Calculated properties

formula; symmetry; case; functional; remark; calculated optical gap E_opt [eV]; measured
cotunnite-type PbBr2; Pnma; on the r2SCAN+rVV10 structure; G0W0 and the Bethe-Salpeter equation, for the lowest exciton, which may be dark or indirect; estimated for the indirect exciton, with the direct one at 4.52 eV; 4.38; band gap = 4.1 eV (8 K, two-photon excitation spectroscopy)
α-strontium monoaluminate; -; on the r2SCAN structure; r²SCAN with independent particles and HSE06's gap, where absorption reaches 1 per μm; by direct transitions alone, 0.65 eV above the indirect gap; 6.60; band gap = 6.5 eV